Simulation summary

Y4Ti3GeO14 (space group R-3m) by HSE06 => calculated smallest direct gap 4.70 eV, calculated band-gap energy (incl. SOC) 4.49 eV
CaSn2Se3 (space group Immm) by HSE06 => calculated smallest direct gap 0.97 eV, calculated band-gap energy (incl. SOC) 0.71 eV, calculated minimum direct band gap with spin-orbit coupling 0.82 eV
La2Cd2AsPO2 (space group P4mm, no. 99) by r²SCAN => calculated smallest direct gap 1.65 eV
Ca4GeS5 (space group I4, no. 79) by HSE06 => calculated smallest direct gap 3.36 eV, calculated band-gap energy (incl. SOC) 2.93 eV
C8H14O10S2 (space group P21, no. 4) by r2SCAN+rVV10 => calculated smallest direct gap 5.24 eV
Ba2PbThO6 (space group P21/c) by r²SCAN => calculated smallest direct gap 3.26 eV, calculated band-gap energy (incl. SOC) 2.48 eV
TiOBr (titanium(III) oxybromide) (space group Pmmn, no. 59) by HSEsol => calculated smallest direct gap 2.09 eV; vs experiment: band gap 1.65 eV (bulk)
ferberite (FeWO4) (space group P2/c) by HSEsol => calculated smallest direct gap 2.19 eV
GaCrSnO6 (space group P42nm, no. 102) by r²SCAN => calculated smallest direct gap 0.66 eV, calculated band-gap energy (incl. SOC) 0.25 eV
K2Cu2ThS4 (space group C2/m, no. 12) by r²SCAN => calculated smallest direct gap 1.30 eV, calculated band-gap energy (incl. SOC) 1.28 eV; vs experiment: optical gap 2.17 eV (at an unstated temperature, by optical spectroscopy)
Bi3InTe6 (space group R3m, no. 160) by r2SCAN+rVV10 => calculated smallest direct gap 0.62 eV
Mn4Te3Se (space group P-6m2) by HSE06 => calculated smallest direct gap 1.87 eV, calculated band-gap energy (incl. SOC) 1.22 eV
MgZn4InAlO8 (space group P21/c, no. 14) by HSE06 => calculated smallest direct gap 3.05 eV
LiSr2PaS5 (space group Cmc21, no. 36) by HSE06 => calculated smallest direct gap 2.41 eV, calculated band-gap energy (incl. SOC) 2.29 eV, calculated minimum direct band gap with spin-orbit coupling 2.38 eV
Cs3Tm3NpS8 (space group R-3m) by HSE06 (remark: 4f levels left out) => calculated smallest direct gap 2.95 eV
Ag2BeGa2O5 (space group R3m) by HSE06 => calculated smallest direct gap 3.76 eV, calculated band-gap energy (incl. SOC) 2.37 eV
AgScUSe4 (space group Imma) by HSE06 => calculated smallest direct gap 1.75 eV
CaAgZnF6 (space group P42nm, no. 102) by r²SCAN => calculated smallest direct gap 0.71 eV
VMoO5 (vanadyl molybdate) (space group P4/n, no. 85) by HSE06 => calculated smallest direct gap 3.09 eV; vs experiment: optical gap 0.9 eV (direct allowed plot, lower of two edges, photoacoustic spectroscopy)
Cs2KBiF6 (space group Fm-3m) by HSE06 => calculated smallest direct gap 6.51 eV
Lu2O2(O2) (space group Fmmm, no. 69) by HSE06 => calculated smallest direct gap 4.96 eV
AcGaNpO6 (space group P312, no. 149) by r2SCAN+U => calculated smallest direct gap 2.60 eV, calculated band-gap energy (incl. SOC) 2.35 eV
FeSc3O6 (space group Ia-3, no. 206) by r2SCAN+U => calculated smallest direct gap 2.82 eV
ordered Hg0.25Zn0.75Se (space group Pmn21, no. 31) by HSE06 => calculated smallest direct gap 1.65 eV, calculated band-gap energy (incl. SOC) 1.53 eV